Calculated properties

Crystal  Symmetry  Case  Theory  Remark  Result  experiment
Na2MnSiO4(CO3)  P2_1/m, no. 11  -  r2SCAN+U  -  mean Bader basin volume (Na) 8.3 Å³; mean Bader basin volume (Mn) 6.9 Å³; mean Bader basin volume (Si) 2.8 Å³; mean Bader basin volume (C) 3.4 Å³; mean Bader basin volume (O) 15.9 Å³  -
Sr3Fe2O5  Immm  -  hybrid DFT (HSE06)  -  computed least direct gap 2.31 eV  -
Hf2VAl  P4/mmm  -  DFT (r2SCAN)  -  reflectance (450 nm) 55 %; reflectance (550 nm) 52 %; reflectance (633 nm) 51 %; reflectance (650 nm) 51 %  -
Ba2SiS4  Pnma, no. 62  -  r2SCAN with spin–orbit coupling  -  valence spin splitting 0.00 meV; valence spin splitting coefficient α 0.00 eV Å; conduction spin splitting 0.00 meV; conduction spin splitting coefficient α 0.00 eV Å  -
La3Pd4Ag2  C2/m, no. 12  -  DFT (r2SCAN)  -  nearest neighbours (Pd–Ag) 2.75 Å; nearest neighbours (Pd–Pd) 2.75 Å; nearest neighbours (La–Pd) 2.85 Å  -
TiAg2Al  P4/mmm, no. 123  on the lattice of TiCu2Al  DFT (PBEsol)  -  density of states within about 0.2 eV of the Fermi level 0.756 states/eV per atom; mean Fermi velocity 4.309 10⁵ m/s  -
NaLi3SiO4  I4_1/a, no. 88  O vacancy, site 16f at 0.1 0.41 0.45  r2SCAN with HSE06 band edges  further charges may be stable  relaxation energy (electron capture at charge +1) 1.50 eV; mean phonon energy (electron capture at charge +1) 71 meV; lower bound on the Huang Rhys factor (electron capture at charge +1) 21.2  -
Pb3Sb2O8  C2/m, no. 12  +3% biaxial strain in the (001) plane, other dimensions held  DFT (LDA)  doubtful  hole mass (harmonic mean over directions) 1.459 m_e  -
SiO2  C222_1, no. 20  -  GW (G₀W₀@PBEsol)  -  computed smallest direct gap 8.712 eV  SiO2 (P42/mnm): optical gap 8.75 eV (single crystal, 290 K, optical absorption threshold)
ZnHfN2  P3m1, no. 156  free holes  HSE06 with spin–orbit coupling  -  Seebeck coefficient at 600 K (doping 1e+18 per cm³) 578 μV/K; Seebeck coefficient at 600 K (doping 1e+19 per cm³) 382 μV/K; Seebeck coefficient at 600 K (doping 1e+20 per cm³) 208 μV/K; Seebeck coefficient at 600 K (doping 1e+21 per cm³) 92 μV/K  -
garnet-type La3Sc2Ga3O12  -  (110) facet  DFT (r2SCAN)  may be polar  surface energy 1.6 J/m²  -
Hf3Ti2Zn3  Immm  -  DFT (r2SCAN)  metallic, and in good metals electrons carry most of the heat  bulk over shear modulus 2.18; longitudinal sound speed 4.47 km/s; transverse sound speed 2.38 km/s; mean sound speed 2.66 km/s; Debye temperature 304 K; minimum lattice thermal conductivity 0.76 W/(m K)  -
Ba2Al3BS8  Pm  -  hybrid DFT (HSE06)  -  computed least direct gap 4.50 eV  -
LuPuO4  P4/mmm, no. 123  -  DFT (r2SCAN)  -  effective density of valence states at 300 K 1.8e+19 per cm³; distance to the next valence band of its spin 0.21 eV; distance to the valence top of the other spin 0.05 eV  -
Y2CuInS4  Cmcm  holes  HSE06 with spin–orbit coupling  -  highest power factor over relaxation time (with a coefficient of at least 100 microvolt per K, 300 K) 3.6 ×10¹⁰ W/(m K² s); highest power factor over relaxation time (with a coefficient of at least 100 microvolt per K, 600 K) 9.6 ×10¹⁰ W/(m K² s)  -
RhSeI  P2_1/m, no. 11  isolated sheet, 2 layers  rev-vdW-DF2  -  cleavage energy 0.3 J/m²  -